Calculated properties

crystal & space group & functional & remark & result & experiment \\
\hline
LiSbOS & Pca21 & hybrid DFT (HSE06) & - & calculated least direct gap 2.11 eV; calculated band gap with spin-orbit coupling 2.08 eV; calculated least direct gap with spin-orbit coupling 2.09 eV & - \\
PtSnSe & R3 & hybrid DFT (HSE06) & - & calculated least direct gap 1.19 eV & - \\
Ag$_2$IF·H$_2$O & P2$_1$ & hybrid DFT (HSE06) & - & calculated least direct gap 2.24 eV; calculated band gap with spin-orbit coupling 2.13 eV; calculated least direct gap with spin-orbit coupling 2.13 eV & - \\
ordered Bi$_2$Se$_{0.5}$S$_{2.5}$ & C2/m & GW (G0W0@r2SCAN) & - & calculated least direct gap 1.08 eV; quasiparticle weight at valence top 0.73; quasiparticle weight at conduction bottom 0.77; calculated band gap with spin-orbit coupling 0.50 eV; calculated least direct gap with spin-orbit coupling 0.53 eV & - \\
LiScNiGe & F$\bar{4}$3m & hybrid DFT (HSE06) & - & calculated least direct gap 1.29 eV; calculated band gap with spin-orbit coupling 0.86 eV & - \\
Mg$_2$P$_2$Se$_6$ & R$\bar{3}$ & GW (G0W0@r2SCAN) & - & calculated least direct gap 3.61 eV; quasiparticle weight at valence top 0.78; quasiparticle weight at conduction bottom 0.79; calculated band gap with spin-orbit coupling 3.60 eV; calculated least direct gap with spin-orbit coupling 3.60 eV & - \\
Li2SiTe3 & Cmc21 & hybrid DFT (HSE06) & - & calculated least direct gap 2.29 eV; calculated band gap with spin-orbit coupling 1.79 eV; calculated least direct gap with spin-orbit coupling 2.12 eV & - \\
KCuSe & P6$_3$/mmc & hybrid DFT (HSE06) & - & calculated least direct gap 1.35 eV; calculated band gap with spin-orbit coupling 1.34 eV & - \\
Rb$_2$AgRhCl$_6$ & Fm$\bar{3}$m & hybrid DFT (HSE06) & - & calculated least direct gap 2.30 eV; calculated band gap with spin-orbit coupling 2.21 eV & - \\
GaOBr (gallium oxybromide) & Pca2$_1$ & hybrid DFT (HSE06) & - & calculated least direct gap 3.30 eV; calculated band gap with spin-orbit coupling 3.21 eV & - \\
SmZnPO & R$\bar{3}$m & hybrid DFT (HSE06) & 4f levels left out & calculated least direct gap 2.18 eV & - \\
FeV(PO$_4$)$_2$ & P2$_1$/m & hybrid DFT (HSE06) & - & calculated least direct gap 2.34 eV & - \\
β-copper tetraborate & - & r2SCAN+U & - & calculated least direct gap 2.54 eV & - \\
Cs$_2$CeSm$_2$S$_6$ & C2/m & r2SCAN+rVV10 & 4f levels left out & calculated least direct gap 1.45 eV & - \\
CoAuF$_6$ & P$\bar{1}$ & hybrid DFT (HSE06) & - & calculated least direct gap 3.36 eV; calculated band gap with spin-orbit coupling 3.29 eV & - \\
AlTaO4 & Pbcn & r2SCANh & - & calculated least direct gap 4.86 eV; calculated band gap with spin-orbit coupling 4.78 eV; density 7.57 g/cm³; energy above competing phases -28 meV/atom & density = 7.47 g/cm³ (alumotantite) \\
Li$_2$B$_4$O$_7$ (lithium tetraborate) & I4$_1$cd & rev-vdW-DF2 & - & calculated least direct gap 5.98 eV & optical gap = 7.3 eV (absorption edge) \\
SrO$_2$ (strontium peroxide) & C2/c & hybrid DFT (HSE06) & - & calculated least direct gap 5.49 eV; calculated band gap with spin-orbit coupling 5.10 eV & - \\
LaYNBr3 & C2/m & hybrid DFT (HSE06) & - & calculated least direct gap 3.45 eV; calculated band gap with spin-orbit coupling 2.83 eV & - \\
RhVO$_4$ (rhodium vanadate) & Pnc2 & hybrid DFT (HSE06) & - & calculated least direct gap 1.74 eV; calculated band gap with spin-orbit coupling 1.30 eV & - \\
Sr$_2$MnGe$_2$OS$_6$ & P$\bar{4}$2$_1$m & hybrid DFT (HSE06) & - & calculated least direct gap 3.46 eV; calculated band gap with spin-orbit coupling 3.46 eV & band gap = 3.2 eV (powder, diffuse reflectance), band gap = 3.51 eV (optical) \\
C$_4$H$_2$O$_4$N$_2$ & P2$_1$/c & hybrid DFT (HSE06) & - & calculated least direct gap 3.81 eV; calculated band gap with spin-orbit coupling 3.78 eV & - \\
WMoO6 & R3m & hybrid DFT (HSE06) & - & calculated least direct gap 3.29 eV; calculated band gap with spin-orbit coupling 3.18 eV; calculated least direct gap with spin-orbit coupling 3.21 eV & - \\
ZnIn$_2$Se$_2$S$_2$ & C2 & hybrid DFT (HSE06) & - & calculated least direct gap 2.14 eV; calculated band gap with spin-orbit coupling 2.10 eV & - \\
BaAgCd$_2$F$_8$ & P$\bar{1}$ & hybrid DFT (HSE06) & - & calculated least direct gap 3.10 eV & - \\
Li$_2$SnSiS$_4$ & I$\bar{4}$2m & DFT (r2SCAN) & - & calculated least direct gap 2.20 eV & - \\
Mn$_2$Ti$_3$V(PO$_4$)$_6$ & P1 & hybrid DFT (HSE06) & - & calculated least direct gap 1.65 eV & - \\
Y$_3$O$_4$Br & Cmcm & GW (G0W0@r2SCAN) & - & calculated least direct gap 6.35 eV; quasiparticle weight at valence top 0.77; quasiparticle weight at conduction bottom 0.85; calculated band gap with spin-orbit coupling 6.35 eV; calculated least direct gap with spin-orbit coupling 6.35 eV & - \\
chalcopyrite BeGeP$_2$ & - & GW (G0W0@r2SCAN) & - & calculated least direct gap 2.10 eV; quasiparticle weight at valence top 0.78; quasiparticle weight at conduction bottom 0.80; calculated band gap with spin-orbit coupling 1.78 eV; calculated least direct gap with spin-orbit coupling 2.08 eV & - \\
CsRb$_2$AlSb$_2$ & Ibam & hybrid DFT (HSE06) & - & calculated least direct gap 1.14 eV; calculated band gap with spin-orbit coupling 1.13 eV; calculated least direct gap with spin-orbit coupling 1.13 eV & - \\
Bi$_3$AlTe$_6$ & Cmc2$_1$ & hybrid DFT (HSE06) & - & calculated least direct gap 0.97 eV; calculated band gap with spin-orbit coupling 0.38 eV; calculated least direct gap with spin-orbit coupling 0.55 eV & - \\
CaIn$_2$As$_2$O$_7$ & R32 & hybrid DFT (HSE06) & - & calculated least direct gap 4.19 eV; calculated band gap with spin-orbit coupling 4.19 eV & - \\